Simulation summary

## Sr2Ti2Sb2OF2 (I4/mmm), ε_biax = +2.25% in the (001) plane
r²SCAN results
volume: 20 Å³/atom

## YGe (Cmcm)
r²SCAN results
mean energy of a set of vacancies: 1.76 eV

## Fm-3m Al(100) on Fm-3m K2Pt(111)
r2SCAN+rVV10 with HSE06 band edges results
remark: this method failed a lab check: a barrier's change between two metals on one substrate
electron barrier: 1.59 eV
hole barrier: 0.239 eV

## V2MoPd (P4/mmm)
HSE results
volume: 14 Å³/atom

## Ti on BeTe(001)
r2SCAN with HSE06 band edges results
remark: this method failed a lab check: a barrier's change between two contacts on one III–V crystal; this method failed a lab check: a barrier's change between two nitrides or other such compounds on Si or Ge
electron barrier: 1.61 eV
hole barrier: 0.797 eV

## PbBi2O6 (P42/mnm)
r²SCAN results
resistivity times mean free path along worst axis: 57.5 ×10⁻¹⁶ Ω m²

## InCr3S5 (C2/m)
r²SCAN results
energy above hull: 2 meV/atom
cohesive energy: 4.02 eV/atom
density: 4.16 g/cm³

## Ca2PbZrO6 (R3)
r²SCAN results
field gradient Vzz (Pb): 5.91 ×10²¹ V/m²
field gradient's asymmetry (Pb): 0.00
field gradient Vzz (Zr): 2.49 ×10²¹ V/m²
field gradient's asymmetry (Zr): 0.00
quadrupole coupling size (Zr): 10.6 MHz
highest NQR line (Zr): 3.18 MHz

## NaInGeF6 (P312), constrained to the NaInSnF6 lattice
GGA-PBEsol results
lowest optical phonon at the zone centre (negative if imaginary): 37.86 cm⁻¹
mean electronic relative permittivity: 2.309
long-wavelength refractive index (mean over directions): 1.520
birefringence (extraordinary less ordinary index): 0.016

## indium(III) sulfide (In2S3) (Cc)
r2SCAN+rVV10 results
nearest neighbours (In–S): 2.40 Å

## MoPd2Si3 (Pmc21), (110) surface, 9.6 Å film
vdW-DF2 results
density of states within about 0.2 eV of the Fermi level: 0.432 states/eV per atom

## AgAu2PS4 (I222)
r2SCAN+rVV10 results
electron mass (along a): 0.51 m_e
electron mass (along b): 0.60 m_e
electron mass (along c): 0.61 m_e

## Li5Nb5Rh5Tl2In3 (R3m)
HSE results
calculated least direct gap: 1.41 eV
calculated band gap with spin-orbit coupling: 1.12 eV

## BaMgSe2 (Pmmn)
GGA-PBEsol results
hole mass (harmonic mean over directions): 0.596 m_e
shear modulus (Hill average): 22.11 GPa
Young's modulus (Hill average): 56.93 GPa
highest zone-centre vibration of the computed cell: 287.6 cm⁻¹
Poisson's ratio (Hill average): 0.288
longitudinal speed of sound in a polycrystal: 3.954 km/s

## 1T-ZrS2 (P-3m1)
r2SCAN+D4 results
volume: 23 Å³/atom

## CsTaN2 (I-42d)
G₀W₀@r2SCAN results
calculated band gap by G0W0: 3.50 eV
measured: CsTaN2 (Fd-3m): band gap = 2.2 eV (powder, diffuse reflectance)

## GaAl6N3P4 (R3m), neutral antisite P on the N sublattice (next to 3 Al and 1 Ga), periodic cell with 42 atoms
HSEsol results
calculated widest gap near the Fermi level: 0.354 eV
calculated gap between filled and empty levels: 0.354 eV

## Li2AgCaF8 (C2/m)
HSE results
calculated band gap: 2.2 eV

## ZnSiSe3 (R-3)
SevenNet-l3i5 (machine-learned potential) results
lowest optical phonon at the zone centre (negative if imaginary): 42.13 cm⁻¹

## Ge3Cl8 (F-43c), at a pressure of 4 GPa
HSE06+D3(BJ) results
mean electron mass: 0.97 m_e

## delta-dinickel silicide, ε_biax = -1.5% in the (100) plane
HSE results
calculated band gap: 0.0 eV
measured: unstrained Ni2Si (Pnma): band gap = 0 eV (metallic, no gap)

## SrGa2Te4 (I422)
r2SCAN and r2SCAN+rVV10 results
remark: signs depend on the cell's orientation
Pockels coefficient (r41): -0.50 pm/V

## ordered Ba0.5Sr0.5Te (P4/mmm), at a pressure of 2 GPa
PET-OMAD-S (machine-learned potential) results
volume: 37 Å³/atom

## ZrGeO4 (I41/a), F on O's site, in the growth that favours it most
r2SCAN with HSE06 band edges results
formation energy with Fermi level at valence band top (charge +1): -2.64 eV
formation energy with Fermi level at valence band top (charge 0): 2.22 eV
formation energy with Fermi level at valence band top (charge -1): 6.69 eV

## wurtzite zinc oxide, Ga substituting for Zn paired with a vacant O site
r²SCAN results
binding energy (positive if they attract) (Ga_Zn(+1) + v_O(+2) → Ga_Zn–v_O(+3)): -1.15 eV
binding energy (positive if they attract) (Ga_Zn(+1) + v_O(0) → Ga_Zn–v_O(+1)): -0.45 eV

## C11H12NO5P (P21)
r²SCAN results
r2SCAN gap without the coupling: 3.48 eV

## CaTiTeO6 (P312)
r²SCAN results
electrons per atom (filled shells, O 2p): 5.0
band centre from the valence band top (filled shells, O 2p): -1.91 eV

## MoNi2Pd (P4/mmm)
r²SCAN results
field gradient Vzz (Mo): 2.14 ×10²¹ V/m²
field gradient's asymmetry (Mo): 0.00
quadrupole coupling size (Mo): 1.14 MHz
highest NQR line (Mo): 0.341 MHz
field gradient Vzz (Ni): 0.41 ×10²¹ V/m²
field gradient's asymmetry (Ni): 0.00

## Ac2CoSi3 (Fmmm)
r²SCAN results
mean Bader basin volume (Ac): 25.6 Å³
mean Bader basin volume (Co): 18.7 Å³
mean Bader basin volume (Si): 22.9 Å³

## Sc6Zr2O (P-3m1)
r²SCAN results
shear modulus: 41 GPa
Young's modulus: 105 GPa

## Sc3PdGa3Si2 (P-62m)
r²SCAN results
electrons per atom (filled shells, Ga 4p): 2.4
band centre from the Fermi level (filled shells, Ga 4p): -4.12 eV
electrons per atom (filled shells, Si 3p): 3.1
band centre from the Fermi level (filled shells, Si 3p): -3.69 eV

## RbPaS3 (Pm-3m)
HSE results
calculated least direct gap: 2.13 eV
calculated band gap with spin-orbit coupling: 1.89 eV
calculated least direct gap with spin-orbit coupling: 1.89 eV